{"compound": "Rb2Ag2ZrSe4", "space_group": "C222, #21", "method": "r²SCAN+rVV10", "mean atomic volume [Å³ per atom]": 29.4}
{"compound": "Pb2CdSn2S5", "space_group": "R-3m, #166", "system": "biaxial ε∥ = -0.75%, (0001) plane", "method": "PBEsol", "mean atomic volume [Å³ per atom]": 23.5}
{"compound": "CSi3", "space_group": "P2/m, #10", "method": "optPBE-vdW", "mean atomic volume [Å³ per atom]": 15.4}
{"compound": "SbAsS3", "space_group": "P21/c", "method": "r²SCAN+rVV10", "mean atomic volume [Å³ per atom]": 25.1}
{"compound": "monoclinic tetrabromomethane", "space_group": "C2/c, #15", "system": "P = 4 GPa", "method": "rVV10", "mean atomic volume [Å³ per atom]": 23.9, "expt.": "CBr4 (C2/c) at ambient pressure: volume = 31.88 Å³/atom (diffraction)"}
{"compound": "Pb2NH", "space_group": "P-3m1, #164", "method": "r²SCAN+D3(BJ)", "mean atomic volume [Å³ per atom]": 17.3}
{"compound": "NpFe2Si2", "space_group": "I4/mmm", "method": "r2SCAN", "mean atomic volume [Å³ per atom]": 15.7}
{"compound": "Mo (molybdenum)", "system": "biaxial ε∥ = +1.6%, (111) plane", "method": "LDA", "mean atomic volume [Å³ per atom]": 15.3, "expt.": "unstrained Mo (Im-3m): volume = 15.58 Å³/atom (diffraction)"}
{"compound": "rock-salt HfC", "space_group": "Fm-3m", "method": "MACE-MPA-0 (a learned potential that was trained on PBE), at its own relaxed structure and not DFT's", "mean atomic volume [Å³ per atom]": 12.6}
{"compound": "CoGeTe", "space_group": "R3", "method": "r2SCAN", "mean atomic volume [Å³ per atom]": 18.7}
{"compound": "Ti4PbGe", "space_group": "P-6m2, #187", "method": "MACE-MPA-0 (machine-learned potential)", "mean atomic volume [Å³ per atom]": 17.4}
{"compound": "SnBiTe3", "space_group": "R-3, #148", "method": "rev-vdW-DF2", "mean atomic volume [Å³ per atom]": 35.5}
{"compound": "Au5Cu", "space_group": "P-62m, #189", "method": "PET-OMat-S (machine-learned potential)", "mean atomic volume [Å³ per atom]": 17.1}
{"compound": "Hf2InB", "space_group": "R-3m, #166", "method": "r2SCAN", "mean atomic volume [Å³ per atom]": 18.9}
{"compound": "MgLu2GeO6", "space_group": "R3", "method": "r2SCAN", "mean atomic volume [Å³ per atom]": 11.1}
{"compound": "LaScV2O8", "space_group": "I-4m2", "method": "r2SCAN", "mean atomic volume [Å³ per atom]": 13.5}
{"compound": "A15 Nb3Au", "method": "PET-OMat-S (machine-learned potential)", "mean atomic volume [Å³ per atom]": 18.0, "expt.": "volume = 17.73 Å³/atom (diffraction)"}
{"compound": "C18H16N6", "space_group": "P2_1/c, #14", "method": "r²SCAN+rVV10", "mean atomic volume [Å³ per atom]": 9.4}
{"compound": "Sr2Cu2GeSi", "space_group": "P4mm, #99", "method": "LDA", "mean atomic volume [Å³ per atom]": 20.8}
{"compound": "MnGaGe", "space_group": "P4/nmm, #129", "system": "biaxial ε∥ = -1.2%, (100) plane", "method": "PBEsol", "mean atomic volume [Å³ per atom]": 14.3}
{"compound": "Rh4AsP", "space_group": "P4/mmm, #123", "method": "r2SCAN", "mean atomic volume [Å³ per atom]": 14.7}
{"compound": "Ba6IrCu2", "space_group": "Pnnm, #58", "method": "r2SCAN", "mean atomic volume [Å³ per atom]": 45.8}
{"compound": "Si3GeO8", "space_group": "C2, #5", "method": "rigid-ion Morse (force field)", "mean atomic volume [Å³ per atom]": 14.5}
{"compound": "Sr3La3P3TeSe2", "space_group": "Cm, #8", "method": "PBEsol", "mean atomic volume [Å³ per atom]": 29.3}